{"compound": "ordered Mg0.25Hg0.25Zn0.5Te", "space_group": "I-4", "method": "HSE06 hybrid DFT", "theoretical widest band gap in the vicinity of the Fermi level [eV]": 1.714, "theoretical HOMO-LUMO energy gap ΔEHL [eV]": 1.714}
{"compound": "ordered Li2S0.5Se0.5", "space_group": "P4/mmm", "system": "P-for-S substitution, 1/4 substitution", "method": "MS-PBEl", "theoretical widest band gap in the vicinity of the Fermi level [eV]": 2.037, "theoretical HOMO-LUMO energy gap ΔEHL [eV]": 0.053}
{"compound": "silver orthothiophosphate", "space_group": "Pmn21", "system": "Zr-for-Ag substitution (site 1 of 2), 1/12 substitution", "method": "HSE06 hybrid DFT", "theoretical widest band gap in the vicinity of the Fermi level [eV]": 0.823, "theoretical HOMO-LUMO energy gap ΔEHL [eV]": 0.823, "net spin magnetic moment per cell [Bohr magnetons]": 1, "maximum atom-resolved spin moment [Bohr magnetons]": 0.311, "measured": "undoped Ag3PS4 (Pmn21): band gap 2.43 eV (powder, diffuse reflectance)"}
{"compound": "W2MoVTe8", "space_group": "P3m1", "system": "neutral Te vacancy (site 2 of 8), 36-atom cell", "method": "HSE06 hybrid DFT", "theoretical widest band gap in the vicinity of the Fermi level [eV]": 0.555, "theoretical HOMO-LUMO energy gap ΔEHL [eV]": 0.555, "net spin magnetic moment per cell [Bohr magnetons]": 5, "maximum atom-resolved spin moment [Bohr magnetons]": 2.162}